Simulation summary

crystal  symmetry  case  method  remark  result  measured
Fe(OH)₂  P3̄m1  -  r2SCAN+U+rVV10  -  volume 8.2 A^3/atom  Fe(OH)2 (Cmcm): volume = 7.45 Å³/atom (diffraction)
orthorhombic SiS₂  Ibam  +2.4% isotropic strain within the (100) plane  MACE-MPA-0+D3(BJ) (machine-learned potential)  -  energy difference ΔE with respect to the unstrained lattice 6.283 meV atom⁻¹; average of the two in-plane principal stresses (tension taken as positive) 1.671 GPa  -
TbVO3  Pnma  -  HSE06  -  E_f -3.28 eV atom⁻¹  -
(P4N4Br8)(Br2)2  P-1  -  HSE06  -  calculated minimum vertical gap between the valence and conduction bands 3.50 eV  -
Rh₆TlAs₄  P6̄m2  -  r2SCAN with spin-orbit coupling  -  mean spin-splitting energy ⟨ΔE⟩ at EF (r²SCAN) 33 meV  -
NaAgP₂S₆  C2  -  HSE06  -  calculated electronic band gap 3.39 eV  -
Li₂CdTiO₄  I4̄2m  -  r²SCAN  -  optical permittivity ε_opt 3.63; wavenumber of the lowest optical phonon at the Γ point 123 1/cm; ω_max(Γ) with LO–TO splitting 819 1/cm  -
Ta2FeB7  R-3m  -  r²SCAN  -  ρ 9.68 g/cc; formation energy ΔEcp relative to the most competing phases 110 meV atom⁻¹; E_coh 6.82 eV atom⁻¹; density of states at the Fermi energy 0.26 per eV per atom  -
Li₃MnFe₂F₁₂  I4₁md  -  HSE06  -  ρ 3.48 g/cc  -
tetragonal YC2  I4/mmm  at 3 GPa  r2SCAN+SOC  -  volume 13.6 A^3/atom  YC2 (I4/mmm) at ambient pressure: volume = 13.95 Å³/atom (diffraction)
ordered Sn₀.₂₅Si₀.₇₅  Fmm2  +1% isotropic strain within the (001) plane  PBEsol  doubtful: the gap is so narrow that the bands may be crossed or inverted  calculated Eg^dir 0.240 eV  -
L12 LaPd₃  Pm3̄m  (001) biaxial strain, ε∥ = -3.6%, ε⊥ = 0  PET-OMAD-S (machine-learned potential)  -  lowest optical phonon frequency at Γ (imaginary shown as negative) 70.49 1/cm  -
Cs₂ReI₆  Fm3̄m  -  r2SCAN+rVV10  -  effective hole mass mh* along the direction of smallest mass 1.13 m₀; hole effective mass in the heaviest direction 1.13 m₀; density of states effective mass of holes mdh 2.86 m₀; energy separation to the next band at the valence band maximum 0.02 eV; smallest energy separation to the next band among states near the valence band maximum 0.00 eV; energy separation between the VBM and the opposite-spin valence band edge 0.00 eV  -
PtBe  P6₃/mmc  -  PBE  -  volume 12.1 A^3/atom  -
NaNbSe2  P63/mmc  -  r2SCAN+rVV10  -  ρ 5.65 g/cc; formation energy ΔEcp relative to the most competing phases 12 meV atom⁻¹; E_coh 4.52 eV atom⁻¹  -
SrGeOTeSe  P2₁2₁2₁  -  HSE06+D3  -  volume 24.0 A^3/atom  -
MgTe doped to 10^19.4 cm⁻³ with nitrogen and grown at 300 °C in 10^0 bar of hydrogen with the anion chemical potential a fraction 0.7 of the way from the anion-poor to the anion-rich limit  -  -  Ours   (r2SCAN)  an upper limit  log₁₀(compensating charge density/cm⁻³) 12  -
InB3N4  P-43m  +1.5% biaxial strain in the (001) plane  GFN1-xTB (tight binding)  -  reciprocal of the direction-averaged inverse hole effective mass 1.096 m₀; energy difference ΔE with respect to the unstrained lattice 4.394 meV atom⁻¹; average of the two in-plane principal stresses (tension taken as positive) 5.667 GPa  -
ordered InP₀.₅Sb₀.₅  P4̄m2  -  PET-OMAD-S (machine-learned potential)  -  Voigt–Reuss–Hill shear modulus 22.97 GPa; modulus of elasticity (Hill average) 59.95 GPa; elastic constant C11 90.04 GPa; elastic constant C12 23.18 GPa; elastic constant C13 40.52 GPa; elastic constant C33 72.13 GPa  -
Zn₂P₂S₆  C2/m  -  rev-vdW-DF2  -  volume 19.9 A^3/atom  -
GaZrTe  I4/mmm  -  r²SCAN  -  ρ 7.35 g/cc; formation energy ΔEcp relative to the most competing phases 53 meV atom⁻¹; E_coh 4.39 eV atom⁻¹; density of states at the Fermi energy 0.31 per eV per atom  -
Ba₃SrNb₂O₉  P3̄m1  -  HSE06  -  calculated minimum vertical gap between the valence and conduction bands 4.51 eV  -
LuY3Te4  Pm-3m  -  r²SCAN  -  ρ 6.86 g/cc; E_coh 4.66 eV atom⁻¹; density of states at the Fermi energy 0.59 per eV per atom  -
Rb₂SBr₆  Fm3̄m  -  r2SCAN+rVV10  -  calculated electronic band gap 1.46 eV  -